Simulation summary

| Crystal | Symmetry | System | Functional | Remark | Result | experiment |
|---|---|---|---|---|---|---|
| hexagonal GaFeO3 | P63/mmc | - | r2SCAN+U | - | density 5.48 g/cm³; energy above competing phases 124 meV/atom | GaFeO3 (Pna21): density 5330 kg/m³ |
| SiC: 4H-SiC with 2 C added, structure 1369d9 | - | - | PBEsol | - | energy from the start -4.53 eV | - |
| hexagonal Mo2TaCN2 | P-6m2 | - | LDA | - | density of states within about 0.2 eV of the Fermi level 0.303 states/eV per atom | - |
| tetragonal B2NP | I-42d | - | PBEsol | - | lattice constant a 4.105 Å; lattice constant c 8.071 Å; density 3.253 g/cm³; mean distance to the nearest neighbour 1.705 Å; shortest distance from N to its first shell of neighbours 1.630 Å; longest distance from N to its first shell of neighbours 1.630 Å | - |
| triclinic Re3S4Br | P-1 | - | PBE | - | density 6.36 g/cm³; energy above competing phases 20 meV/atom; cohesive energy 5.21 eV/atom | - |
| BeAlNi2 | Fm-3m | - | PET-OMAD-S (machine-learned potential) | - | bulk modulus 168 GPa | - |
| TcCl2F2 | P-421m | - | r2SCAN | - | formation energy -1.7 eV per atom | - |
| scheelite-type LuAsO4 | - | - | r2SCAN | - | density 7.76 g/cm³; energy above competing phases 8 meV/atom; cohesive energy 5.67 eV/atom | - |
| monoclinic TaZnO3F | Pc | - | B3LYP | - | formation energy -2.7 eV per atom | - |
| dolomite MgCaC2O6 | - | at p = 3 GPa | PBEsol | without LO-TO splitting | highest zone-center phonon 1458 cm⁻¹ | MgCaC2O6 (R-3) at ambient pressure: highest zone-centre phonon 1441 cm⁻¹ (295 K, Raman) |
| tetragonal Ru2NbTi | P4/mmm | - | MACE-MPA-0 (machine-learned potential) | - | bulk modulus 221 GPa | - |
| tetragonal SnPdMg2Pr | I4/mmm | - | PBEsol | - | logarithmic mean energy of the phonons that couple 12.3 meV; product of λ and the phonons' mean square energy 67 meV² | - |
| orthorhombic Al2FeRbF9 | Cmmm | - | r2SCAN | - | largest atomic moment 3.29 μB; magnetisation 0.00 T; lead of parallel spins over the best other order -50 meV per magnetic atom | - |
| hexagonal Na3Sb | P63/mmc | - | GW (G0W0@PBE) | doubtful: differences from other cells or methods may come from unequal k-meshes, smearings or other settings | calculated smallest direct gap 1.037 eV | band gap 1.1 eV (α) |
| triclinic TaHfTeI7 | P-1 | - | r2SCAN+D4 | - | formation energy -0.7 eV per atom | - |
| rhombohedral CuGe2O7P | R3 | - | HSE06 | - | calculated least direct gap 2.76 eV | - |